Simulation summary

[DFT (PBE)] LuInGa2O6 in P-3m1, -3% biaxial (0001) strain at constant perpendicular cell length: calculated band gap = 1.98 eV
[DFT (PBEsol)] Al2B3N5 in C2: hole mass (harmonic mean over directions) = 0.641 m_e
[DFT (PBEsol)] Cs4Cl3F in Pm-3m: density = 3.553 g/cm³, mean distance to the nearest neighbour = 3.373 Å, lattice constant a = 6.747 Å, mean distance from F to its 6 nearest neighbours = 3.373 Å, mean distance from Cl to its 6 nearest neighbours = 3.373 Å
[r²SCAN+rVV10] Sr2ZrCl8 in P21/c: energy of formation = -2.54 eV per atom
[r²SCAN+D4] AsI3 in P212121: volume = 41.1 Å³ per atom [experimental value: AsI3 (R-3): volume 40.19 Å³/atom (diffraction)]
[DFT (PBEsol)] cubic CsK2Sb, at p = 1.5 GPa: lowest optical phonon at the zone centre (negative if imaginary) = 59.51 cm⁻¹, mean lattice thermal conductivity at 300 K = 0.637 W/(m K), mean lattice thermal conductivity at 300 K with a single isotope of each element = 0.639 W/(m K)
[DD-r²SCANH with spin-orbit coupling] La2O2Te in I4/mmm: excess of the least direct gap over the band gap by DD-r2SCANH = 0.16 eV
[DFT (PBE)] Ta2RuB2 in P4/mnc: bulk modulus = 290 GPa
[r²SCAN+U] CrVBO7 in P1, no spin: density = 2.67 g/cm³
[DFT (r2SCAN)] Rb2PtC2 in P-3m1: density = 4.93 g/cm³, cohesive energy = 4.64 eV/atom
[Boltzmann equation in PET-MAD, on a structure that the potential relaxed and DFT didn't] ZnWO4 in P2/c, temperature: 300: share of the lattice thermal conductivity that is tunnelling between modes at 300 K by the Boltzmann equation in a learned potential = 11 %, share of the heat-carrying phonons' scattering that is by four-phonon collisions at 300 K by the Boltzmann equation in a learned potential = 8 %, free path beyond which half of the heat is carried at 300 K by the Boltzmann equation in a learned potential = 8.2 nm
[DFT (r2SCAN)] PaMnSi2 in P21/m: density = 8.67 g/cm³, cohesive energy = 5.24 eV/atom, states at Fermi level = 0.45 per eV per atom
[DFT (PBEsol)] CaC2 in I4/mmm, (100) biaxial strain, ε = +0.8% (remark: without LO-TO splitting): top optical phonon = 1869 cm⁻¹ [experimental value: unstrained CaC2 (I4/mmm): highest zone-centre phonon 1864 cm⁻¹ (powder, Raman at room temperature)]
[SevenNet-l3i5+D3(BJ) (machine-learned potential)] WS2 in P63/mmc, 2D sheet, 2-layer: cleavage energy = 0.56 J/m²
[MEAM (force field)] fcc Ir in Fm-3m, -3% biaxial strain in the (001) plane: volume = 13.7 Å³ per atom [experimental value: unstrained Ir (Fm-3m): volume 14.15 Å³/atom (diffraction)]
[r²SCANh] BiAsO4 in I41/a: net moment = 0.00 μB per atom